Calculated properties

BCl$_{3}$ (P6$_{3}$/m) / r²SCAN+rVV10 / C$_{V}$,m at 50 K 38.8 J/(mol K) / C$_{V}$,m at 100 K 53.2 J/(mol K) / C$_{V}$,m at 200 K 69.6 J/(mol K) / C$_{V}$,m at 298 K 79.2 J/(mol K) / C$_{V}$,m at 600 K 92.0 J/(mol K) / C$_{V}$,m at 1000 K 96.8 J/(mol K)
Rb$_{6}$MgS$_{4}$ (P6$_{3}$mc) / r²SCAN+rVV10 / C$_{V}$,m at 50 K 128 J/(mol K) / C$_{V}$,m at 100 K 205 J/(mol K) / C$_{V}$,m at 200 K 251 J/(mol K) / C$_{V}$,m at 298 K 263 J/(mol K) / C$_{V}$,m at 600 K 272 J/(mol K) / C$_{V}$,m at 1000 K 273 J/(mol K)
Nb$_{6}$GaAl (Pm$\bar{3}$) / r²SCAN / convex hull distance ΔE$_{hull}$ 37 meV per atom / E$_{coh}$ 5.86 eV/atom / density of states at the Fermi level 1.44 per eV per atom / band-structure Sommerfeld coefficient γ$_{band}$ 27.12 mJ/(mol K²) / ρ 7.85 g/cm³
CsClO4 (P4/n) / a learned potential, harmonic, at constant volume, on a structure that the potential relaxed and DFT didn't / constant-volume heat capacity C$_{V}$ at 298 K (MLIP, harmonic approximation) 102.0 J/(mol K); vs observed: CsClO4 (Pnma): heat capacity = 108.3 J/(mol K) (298.15 K, evaluated compilation)
layered CoLiO2 / r²SCAN+U / S$_{vib}$ at 50 K 0.8 J/(mol K) / S$_{vib}$ at 100 K 5.6 J/(mol K) / S$_{vib}$ at 200 K 26.4 J/(mol K) / S$_{vib}$ at 298 K 50.0 J/(mol K) / S$_{vib}$ at 600 K 107.2 J/(mol K) / S$_{vib}$ at 1000 K 155.2 J/(mol K); vs observed: standard entropy = 52.44 J/(mol K) (298.15 K, adiabatic calorimetry)
Mg$_{4}$B$_{6}$O$_{13}$ (I$\bar{4}$3m) / r²SCAN, quasi-harmonic to first order, at constant pressure, with the electrons' part, if any / heat capacity at constant pressure at 300 K (r2SCAN) 310 J/(mol K)
Sc$_{4}$PtAu$_{2}$Zn (R$\bar{3}$m) / r²SCAN / convex hull distance ΔE$_{hull}$ 3 meV per atom / E$_{coh}$ 4.64 eV/atom / density of states at the Fermi level 0.58 per eV per atom / band-structure Sommerfeld coefficient γ$_{band}$ 11.04 mJ/(mol K²) / ρ 9.22 g/cm³ / energy of formation including the spin-orbit interaction -0.887 eV/atom
Ru3Ga (Fm-3m) / PBEsol+DMFT / coefficient of the T-linear term in the electronic heat capacity 27.892 mJ/(mol K²)
CaIrNiSi$_{2}$ (I$\bar{4}$m2) / PBEsol+DMFT / coefficient of the T-linear term in the electronic heat capacity 7.470 mJ/(mol K²)
YNbAl$_{4}$ (F$\bar{4}$3m) / r²SCAN / convex hull distance ΔE$_{hull}$ 85 meV per atom / E$_{coh}$ 4.59 eV/atom / density of states at the Fermi level 0.09 per eV per atom / band-structure Sommerfeld coefficient γ$_{band}$ 1.20 mJ/(mol K²) / ρ 4.49 g/cm³
FeS (P6$_{3}$/mmc) / PBEsol+DMFT / coefficient of the T-linear term in the electronic heat capacity 10.556 mJ/(mol K²); vs observed: FeS (P4/nmm): Sommerfeld coefficient = 5.1 mJ/(mol K²) (at a low temperature, from the heat capacity, on a single crystal)
CaRhAg (Imma) / r²SCAN / convex hull distance ΔE$_{hull}$ 52 meV per atom / E$_{coh}$ 3.78 eV/atom / density of states at the Fermi level 0.73 per eV per atom / band-structure Sommerfeld coefficient γ$_{band}$ 5.16 mJ/(mol K²) / ρ 7.18 g/cm³
MgTi$_{5}$Pd$_{6}$ (Immm) / r²SCAN / convex hull distance ΔE$_{hull}$ 30 meV per atom / E$_{coh}$ 4.70 eV/atom / density of states at the Fermi level 0.77 per eV per atom / band-structure Sommerfeld coefficient γ$_{band}$ 22.0 mJ/(mol K²) / ρ 8.05 g/cm³
Ag2AlInO4 (C2/m) / PBEsol (remark: doubtful: it relaxed to a cell whose proportions differ from the given one's by over 8%) / mean high-frequency relative permittivity 5.825 / mean coefficient of linear thermal expansion at T = 300 K 6.543 ×10⁻⁶ K⁻¹ / Grüneisen parameter at 300 K 1.040 / heat capacity C$_{p}$ at 300 K 158.80 J/(mol K) / entropy at 298.15 K 182.40 J/(mol K) / zero-frequency electronic refractive index (directional average) 2.413
Mn$_{5}$Ni (Pmmm) / PBEsol+DMFT / coefficient of the T-linear term in the electronic heat capacity 27.456 mJ/(mol K²)
Ca2NiIr3Si4 (P-4m2) / r²SCAN / convex hull distance ΔE$_{hull}$ 71 meV per atom / E$_{coh}$ 5.75 eV/atom / density of states at the Fermi level 0.60 per eV per atom / band-structure Sommerfeld coefficient γ$_{band}$ 14.2 mJ/(mol K²) / ρ 8.38 g/cm³ / energy of formation including the spin-orbit interaction -0.852 eV/atom